With r2SCAN+rVV10, we obtain for TlSbO3 (R-3) a r2SCAN-BTE phonon thermal conductivity at 300 K, maximised over all directions of 4.73 W/m-K.
With r2SCAN, we obtain for Zr3Ir7Si4 (C2/m) a lightness (L*) of 76, a CIELAB a* of 1, a CIELAB yellow-blue coordinate b* of 1 and a metric chroma C*ab of 1.
Calculations on orthorhombic Pb₃SeTe₃Zn (Amm2, #38) with PET-OMAD-S (machine-learned potential) yield a lowest optical phonon frequency at Γ (imaginary shown as negative) of 27.92 cm-1.
Calculations on monoclinic Br₂ClI (C2/m, #12) with rVV10 (remark: doubtful: it relaxed to a cell whose proportions differ from the given one's by over 8%) yield a cell volume per atom of 32 Å³/atom.
With r2SCAN, we obtain for orthorhombic MoNi₆Sb (Pmm2, #25) an unscreened plasma frequency of 3.14 eV, a root-mean-square Fermi velocity of 2.45 ×10⁵ m/s, an interconnect figure of merit ρλ of 13.3 ×10⁻¹⁶ Ω m², a lowest free-carrier plasma energy of 2.57 eV, an ωp,max of 3.73 eV and a ρλ along the most favorable axis of 9.38 ×10⁻¹⁶ Ω m².
With MACE-MPA-0 (machine-learned potential), we obtain for gamma-CsPbI3 (Pnma) (-0.5% biaxial strain in the (001) plane) a lowest optical phonon frequency at Γ (imaginary shown as negative) of 14.79 cm-1.
With r2SCAN, we obtain for Ca3Ag(CO3)4 (C2) a C–O nearest-neighbor distance of 1.27 Å, a Ca–O nearest-neighbor distance of 2.30 Å and an Ag–O nearest-neighbor distance of 2.38 Å.
Calculations on PbCdCoO4 (Imma) with r2SCAN+U yield a Pb 6s orbital occupancy per atom of 1.0, a centroid of the occupied Pb 6s PDOS (E_VBM = 0) of -7.50 eV, a Pb 6p orbital occupancy per atom of 0.9, a centroid of the occupied Pb 6p PDOS (E_VBM = 0) of -4.02 eV, a Cd 4d orbital occupancy per atom of 9.9 and a centroid of the occupied Cd 4d PDOS (E_VBM = 0) of -7.05 eV.
Experimentally, unstrained AlNaSe2 (C2/c) has a volume of 24.88 Å³/atom (diffraction). With r2SCAN, we obtain for monoclinic AlNaSe₂ (C2, #5) (-1.2% uniaxial strain parallel to [010]) a cell volume per atom of 37 Å³/atom.
With r2SCAN+rVV10, we obtain for K3InSe3 (C2/m) a centroid of the occupied Se 4p PDOS (E_VBM = 0) of -0.95 eV.
With r2SCAN+rVV10, we obtain for Nb(110) on Si-ended La2SiO5(010) (X1 oxyorthosilicate structure) (remark: this method failed its lab check) a W_sep of 1.25 J/m², an adhesion work (no more than twice the surface energy of the metal) of 1.25 J/m² and a wetting angle of 120 °.
Calculations on monoclinic lanthanum orthotantalate with r2SCAN yield a shear modulus of 60 GPa and a Young's modulus (Y) of 157 GPa.
Calculations on In_Cd in tetragonal ordered Mg₀.₇₅Cd₀.₁₂₅Zn₀.₁₂₅O (P4/mmm, #123) with HSE06 (remark: further charges may be stable) yield a charge-state transition level (+/0) referenced to the VBM of 2.94 eV and a charge-state transition level (+/0) under the CBM of 0.02 eV.
Calculations on tetragonal Mo₄NbV (P4/mmm, #123) with r2SCAN yield an average Bader volume per Nb atom of 14.6 Å^3, an average Bader volume per V atom of 11.1 Å^3 and an average Bader volume per Mo atom of 16.9 Å^3.
Calculations on the orthorhombic AlNaS₂ (010) surface (Pbca, #61) with r2SCAN+rVV10 yield a γ_surf of 0.7 J/m².
With r2SCAN+U, we obtain for monoclinic Sr(VO)₂(PO₄)₂·4H₂O (Cc, #9) a Nv at 300 K of 2.4e+20 per cm³, a splitting between the top valence band and the next same-spin band of 0.00 eV and a splitting between the highest spin-up and highest spin-down valence states of 1.43 eV.
Calculations on monoclinic Ag₃F₇Sn (Cm, #8) with HSE06+BSE yield a ground-state direct-exciton binding energy of 1.030 eV.
Calculations on C2H6KN4O4P (Fdd2) with r2SCAN+rVV10 yield a N–H nearest-neighbor distance of 1.01 Å, a C–O nearest-neighbor distance of 1.26 Å, a P–O nearest-neighbor distance of 1.50 Å and a K–O nearest-neighbor distance of 2.80 Å.
With r2SCAN+SOC, we obtain for tetragonal Mo₄Ta (I4/m, #87) (biaxially strained by +3.6% in the (001) plane) a DOS near EF (about ±0.2 eV) of 0.492 states/eV per atom, an elastic strain energy of 61.91 meV atom⁻¹ and a ⟨σ∥⟩ (tension positive) of 16.13 GPa.
With r2SCAN, we obtain for Ni4IrZn3 (Pmma) an unscreened free-electron (Drude) plasma energy of 2.54 eV, a lowest bare plasma energy over all polarisations of 1.87 eV, a lowest plasmon energy of 13.18 eV, a −Re(ε)/Im(ε) at a wavelength of 633 nm of 0.50, an absorptance averaged over the solar spectrum in the opaque limit of 34 % and a daylight transmittance of a 10 nm film of 22 %.
With r2SCAN, we obtain for orthorhombic Al₂LaNi (Cmcm, #63) an incompressibility of 82 GPa.
With r2SCAN, we obtain for crystalline VWN2 on amorphous HfO2 with 2 O/nm² between them (remark: a learned potential made the glass) a vacuum work function of the electrode cleaved from the insulator of 4.893 eV and a work of separation W_sep without relaxation of 3.112 J/m².
Calculations on the tetragonal BeTe₄Zn₃ (100) surface (I4̄2m, #121) (d_slab = 11.9 Å) with r2SCAN+D3(BJ) yield a γ_surf of 1.1 J/m².
With r2SCAN, we obtain for Y2NiAu (P21/m) a partial DOS of Y 4d states at EF per eV and Y atom of 0.76, a partial DOS of Ni 3d states at EF per eV and Ni atom of 0.27 and a partial DOS of Au 5d states at EF per eV and Au atom of 0.045.
With HSE06, we obtain for trigonal yttrium oxyselenide (Y₂O₂Se) (P3̄m1, #164) a theoretical band-gap energy of 3.2 eV.
With r2SCAN, we obtain for tetragonal Ge₃La₂Rh₄Zr (P4̄m2, #115) an incompressibility of 136 GPa.
Calculations on P6₃/mmc NiAs(101̄0)/Pca2₁ HfO₂(110) with r2SCAN+rVV10 (remark: this method failed a lab check: work of separation) yield a W_sep of 0.82 J/m².
With r2SCAN, we obtain for rock-salt protactinium carbide a theoretical density of 12.27 g cm⁻³, an E_hull (compound itself excluded from the hull) of -52 meV atom⁻¹, an E_coh of 7.57 eV atom⁻¹ and a Fermi-level density of states of 0.77 per eV per atom.
Calculations on the La_Hf-La_Hf complex in ordered Hf₀.₅Zr₀.₅O₂ (Pc, #7) (long-range-ordered alloy) with PBE0 (remark: La_Hf–La_Hf(-2) can rearrange into a lower defect; La_Hf–La_Hf can rearrange into a lower defect) yield an association energy (positive = bound) for La_Hf⁻ + La_Hf⁻ ⇌ (La_Hf-La_Hf)²⁻ of -0.26 eV.
Calculations on Ra2EuWO6 (Fm-3m) with r2SCAN yield an unscreened plasma frequency of 0.66 eV, a root-mean-square Fermi velocity of 1.31 ×10⁵ m/s, an interconnect figure of merit ρλ of 220 ×10⁻¹⁶ Ω m² and a transport spin polarization of 100 %.
Calculations on FeCoSi2 (P21) with r2SCAN yield a net magnetic moment μ of 0.3 Bohr magnetons per atom.
With r2SCAN, we obtain for monoclinic Al₃O₆Y (C2/c, #15) an electron effective mass m* of 0.53 m0.